Simulation summary

Task: estimate the DFT-r2SCAN result for monoclinic Bi2CaPd3 (space group C2/m).
Answer: elastic shear modulus 12.9 GPa, tensile modulus 36.5 GPa, transverse contraction ratio 0.42, D_calc 9.81 g/cm^3, bulk modulus 72.3 GPa and universal anisotropy index A^U 9.4

Task: estimate the DFT-HSE06 result for delafossite CuScO2 (space group R-3m).
Answer: computed energy band gap 3.59 eV
When it is measured, the optical gap is 3.88 eV (3-layer polytype, powder, UV-vis absorption spectra).

Task: estimate the r2SCAN+U result for trigonal FeCmTeO6 (space group P-31c).
Answer: formation energy from the elements -2.11 eV per atom

Q: What does r2SCAN+SOC give for monoclinic AgCHfNb (space group P2/m)?
A: The formation energy from the elements is -0.45 eV per atom.

Task: estimate the DFT-r2SCAN result for hexagonal RuScSi (space group P-62m).
Answer: wavelength of the reflectance dip 520 nm and R_min at the reflectivity dip 47 %

Task: estimate the DFT-PBEsol result for a neutral Ir vacancy in tetragonal InIrO4 (space group I41md) (24-atom supercell, elemental reference states).
Answer: formation energy E_f 5.77 eV

Task: estimate the DFT-r2SCAN result for a (102)-oriented tetragonal BeMgS2 surface (space group I-42d) (S termination above Mg2Be2S2, from the bulk band edges).
Answer: surface ionization potential 6.66 eV

Task: estimate the HSE06 + spin-orbit coupling result for Hg0.625Mg0.375Te/Hg0.5625Cd0.4375Te on Hg0.625Mg0.375Te(001).
Answer: conduction-band edge of the second layer above that of the first layer -0.275 eV, valence-band edge of the first layer above that of the second layer -0.196 eV, computed bandgap of the first layer 0.784 eV and computed bandgap of the second layer 0.312 eV

Q: What does DFT-r2SCAN give for tetragonal CaNi2P2 (space group I4/mmm)?
A: The imaginary dielectric function ε_2 (interband only) at 0.5 eV is 37, the imaginary dielectric function ε_2 (interband only) at 0.75 eV is 24, the imaginary dielectric function ε_2 (interband only) at 1 eV is 15, the imaginary dielectric function ε_2 (interband only) at 1.25 eV is 11, the imaginary dielectric function ε_2 (interband only) at 1.5 eV is 11 and the imaginary dielectric function ε_2 (interband only) at 2 eV is 10.

Task: estimate the DFT-r2SCAN result for amorphous In-Ga-Zn-O (cation ratio In:Ga:Zn = 53:27:20) (remark: a learned potential made the glass).
Answer: static relative permittivity 14.835

Task: estimate the DFT-HSE06 result for monoclinic C4H8CuF2N2O2 (space group P21/c).
Answer: computed minimum direct energy gap 3.94 eV

Task: estimate the r2SCAN+rVV10 result for Im-3m Nb(110) on Cmc21 Al4CO4(110), fit 2.
Answer: shortest interfacial contact distance 2.11 Å and interfacial dipole energy 0.406 eV

Q: What does DFT-r2SCAN give for orthorhombic Ca2O3Pd (space group Immm)?
A: The E_hull is 59 meV atom⁻¹, the cohesion energy is 5.13 eV per atom and the D_calc is 4.95 g/cm^3.

Task: estimate the evGW@r2SCAN result for cubic GeO6PbTi2 (space group Fm-3m) (at 8 GPa).
Answer: computed direct band gap 3.493 eV

Q: What does BEEF-vdW give for tetragonal Ga4Mg4NP3 (space group I4mm)?
A: The cell volume per atom is 18.5 Å3/atom.

Task: estimate the PET-MAD-S 1.6 (machine-learned potential) result for Ag2PbSiO4 (space group I-4) (at 12 GPa).
Answer: cell volume per atom 13.0 Å3/atom